Crystal; Symmetry; Case; Theory; Remark; Result; measured
RhZn2; Cmcm; -; DFT (r2SCAN); -; "energy width ΔE of the hyperbolic window 0.00 eV; average interband ε₂ between 800 and 2500 nm 26"; -
Sr3O2Cl2; C2/m; -; r²SCAN+rVV10; -; "m*_h,b 3.3 m0; m_h* (28° from c*) 8.2 m0"; -
barium germanate; P2_12_12_1; temperature: 300 K; DFT (r2SCAN); -; "lattice thermal conductivity 1.5 W m⁻¹ K⁻¹; κ_L (isotopically pure) 1.5 W m⁻¹ K⁻¹; lattice thermal conductivity at a crystallite size of 100 nm 1.2 W m⁻¹ K⁻¹; lattice component of thermal diffusivity 0.78 mm²/s; heat capacity at constant volume (C_v) 1.90 MJ/(m³ K); mode-heat-capacity-weighted average anharmonic linewidth as a percentage of frequency 4.3"; -
AgAu4; C2/m; -; DFT (r2SCAN); -; density of states at the Fermi level with spin-orbit coupling 0.26 per eV per atom; -
AgCu2SbS4; I-42m; -; hybrid DFT (HSE06); -; calculated bandgap 0.71 eV; -
Sr3BiSe4; I4/mmm; -; r²SCAN+rVV10; -; "interband imaginary permittivity ε″ at 0.5 eV 0.65; interband imaginary permittivity ε″ at 0.75 eV 0.23; interband imaginary permittivity ε″ at 1 eV 0.15; interband imaginary permittivity ε″ at 1.25 eV 0.08; interband imaginary permittivity ε″ at 1.5 eV 0.04; interband imaginary permittivity ε″ at 2 eV 0.02"; -
WN(10-10) on a W2C(101) substrate; -; -; r²SCAN+rVV10; -; "work of separation 3.47 J/m²; minimum atom–atom distance between film and substrate 2.00 angstrom; Φ(WN) − Φ(W2C) 0.774 eV"; -
WVSiN; Pmm2; -; DFT (r2SCAN); doubtful; intrinsic resistivity at 300 K 58.4 uOhm cm; -
Na3InAs2; Ibam; -; r²SCAN+rVV10; -; volume per atom 25.0 Å³ per atom; Na3InAs2 (P21/c): volume = 23.91 Å³/atom (diffraction)
LaPd2Pt; P4/mmm; -; DFT (r2SCAN); -; "La 5d contribution to N(E_F) in states per eV per La atom 0.30; La 4f contribution to N(E_F) in states per eV per La atom 0.025; Pd 4d contribution to N(E_F) in states per eV per Pd atom 0.079; Pt 5d contribution to N(E_F) in states per eV per Pt atom 0.12"; -
MgZnTe2; Pmn21; -; r²SCAN+rVV10; -; "electric field gradient V_zz at Mg -0.088 ×10²¹ V/m²; (V_xx − V_yy)/V_zz at the Mg site 0.37; absolute value of eQV_zz/h at the magnesium nucleus 0.424 MHz; highest ν_NQR(Mg) 0.124 MHz; electric field gradient V_zz at Zn -0.48 ×10²¹ V/m²; (V_xx − V_yy)/V_zz at the Zn site 0.46"; -
Ba2CaSeO6; Fm-3m; p-type transport; r²SCAN with spin–orbit coupling; -; "S (900 K, doping 1e+18 cm⁻³) 864 μV/K; S (900 K, doping 1e+19 cm⁻³) 665 μV/K; S (900 K, doping 1e+20 cm⁻³) 467 μV/K; S (900 K, doping 1e+21 cm⁻³) 268 μV/K"; -
SrMgGe; Pnma; N_Ge defect, at the allowed chemical potentials that minimize its formation energy; r²SCAN with HSE06 band edges; -; defect formation energy at mid-gap 1.79 eV; -
MoCr5Ge2; P-4m2; -; DFT (r2SCAN); -; volume per atom 12.5 Å³ per atom; -
Sr2Cu3; Cmcm; -; DFT (r2SCAN); -; "elastic stiffness C11 56.3 GPa; elastic stiffness C12 25.7 GPa; elastic stiffness C13 26.6 GPa; elastic stiffness C22 36.3 GPa; elastic stiffness C23 22.1 GPa; elastic stiffness C33 72.7 GPa"; -
YS2; C2/m; -; DFT (r2SCAN); -; "hydrostatic pressure coefficient of the energy gap -25.1 meV/GPa; calculated dE_g/d ln V 1.87 eV; calculated slope of the minimum direct gap vs. ln(V/V_0) 1.09 eV; bulk modulus B 74.3 GPa"; -